{"compound": "calcium yttrium oxide (CaY₂O₄)", "space_group": "Cmcm", "system": "native O interstitial (Oᵢ)", "method": "hybrid DFT (HSE06)", "(0/+) CTL above the VBM [eV]": 0.62, "(0/+) CTL below the CBM [eV]": 4.10, "(2-/0) CTL above the VBM [eV]": 2.88, "(2-/0) CTL below the CBM [eV]": 1.84}
{"compound": "Li₂OHI", "space_group": "Pnma", "system": "H-site vacancy (V_H)", "method": "r2SCAN with HSE06 band edges", "(0/+) CTL above the VBM [eV]": 1.38, "(0/+) CTL below the CBM [eV]": 4.07, "(-/0) CTL above the VBM [eV]": 2.32, "(-/0) CTL below the CBM [eV]": 3.13}
{"compound": "SrBa₂TeO₆", "space_group": "R3̄", "system": "N at the O position (N_O)", "method": "r2SCAN with HSE06 band edges", "remark": "further charges may be stable", "number of unpaired electrons in the +3 charge state": 0.00, "number of unpaired electrons in the +2 charge state": 1, "number of unpaired electrons in the 0 charge state": 1, "number of unpaired electrons in the -1 charge state": 0.00}
{"compound": "hexagonal FeInO3", "space_group": "P63/mmc", "system": "at 600 K", "method": "r2SCAN+U", "50% quantile of the κL-weighted phonon frequency distribution [cm⁻¹]": 84, "90% quantile of the κL-weighted phonon frequency distribution [cm⁻¹]": 239}
{"compound": "ordered GaSe₀.₅S₀.₅", "space_group": "P3m1", "system": "+0.5% [11̄00] uniaxial strain", "method": "r2SCAN+D3(BJ)", "lowest optical-branch frequency at the BZ center (negative for an imaginary mode) [cm⁻¹]": 20.07}
{"compound": "Li6O(PO4)Cl", "space_group": "F-43m", "system": "electrons", "method": "HSE06 + spin-orbit coupling", "600 K Seebeck coefficient when doped to 1e+18 carriers per cubic centimeter [μV K⁻¹]": -513, "600 K Seebeck coefficient when doped to 1e+19 carriers per cubic centimeter [μV K⁻¹]": -317, "600 K Seebeck coefficient when doped to 1e+20 carriers per cubic centimeter [μV K⁻¹]": -138}
{"compound": "a-Si₂₆.₅Al₁₃.₆O₃₂.₉N₂₇", "method": "r2SCAN+rVV10", "remark": "a learned potential made the glass", "specific heat capacity in the harmonic approximation at 500 K [J/(g K)]": 0.977, "specific heat capacity in the harmonic approximation at 600 K [J/(g K)]": 1.04}
{"compound": "GaSeO₄F", "space_group": "Pnma", "method": "hybrid DFT (HSE06)", "calculated minimum direct band gap [eV]": 4.90, "ρ_calc [g/cm3]": 4.29}
{"compound": "CuAu-ordered In₀.₅Ga₀.₅Sb", "space_group": "P4̄m2", "method": "DFT (r2SCAN)", "formation energy per atom [eV per atom]": -0.22}
{"compound": "ordered Sr₀.₅Ca₀.₅NbO₃", "space_group": "P4/mmm", "method": "MACE-MPA-0 (machine-learned potential)", "stiffness matrix element C44 [GPa]": 41.42, "isotropic Poisson ratio (VRH)": 0.333, "longitudinal sound velocity vl (polycrystalline) [km/s]": 7.314, "transverse acoustic velocity vT in polycrystalline form [km/s]": 3.660, "Debye temperature from elastic wave velocities [K]": 515.0}
{"compound": "zinc-blende GaAs", "system": "defect pair of Si at the Ga position and Si at the Ga position (Si_Ga–Si_Ga)", "method": "hybrid DFT (HSE06)", "remark": "at or just beyond a band edge in HSE06", "(+/2+) CTL above the VBM [eV]": 1.43, "(+/2+) CTL below the CBM [eV]": -0.08}
{"compound": "ordered RbTa₀.₅Nb₀.₅O₃", "space_group": "Fm3̄m", "method": "DFT (r2SCAN)", "energy offset between the first and second valence bands [eV]": 0.00}
{"compound": "ordered InAs₀.₅Sb₀.₅", "space_group": "Pmn2₁", "method": "hybrid DFT (HSE06)", "calculated energy gap [eV]": 0.00, "expt.": "InAs0.5Sb0.5 (alloy, zinc blende, F-43m): band gap 0.11 eV (film, 5 K, magneto-infrared transmission)"}
{"compound": "Zr2TeS", "space_group": "Pmc21", "method": "OFR2", "remark": "doubtful: the cell and its end members may not have kept one structure", "enthalpy of mixing ΔH_mix from the Pnma end members ZrTe and ZrS [meV atom⁻¹]": 132.1}
{"compound": "LiZr(CO3)(PO4)", "space_group": "P21", "method": "DFT (r2SCAN)", "electron DOS effective mass [mₑ]": 11, "effective conduction band density of states (300 K) [cm⁻³]": 9.6e+20, "energy difference between the first and second conduction bands [eV]": 0.00, "hole effective mass mp* [mₑ]": 20, "hole density-of-states effective mass [mₑ]": 13, "Nv at 300 K [cm⁻³]": 1.2e+21}
{"compound": "PdP₃O₉", "space_group": "P1̄", "method": "DFT (r2SCAN)", "net magnetization [Bohr magnetons per atom]": 0.08}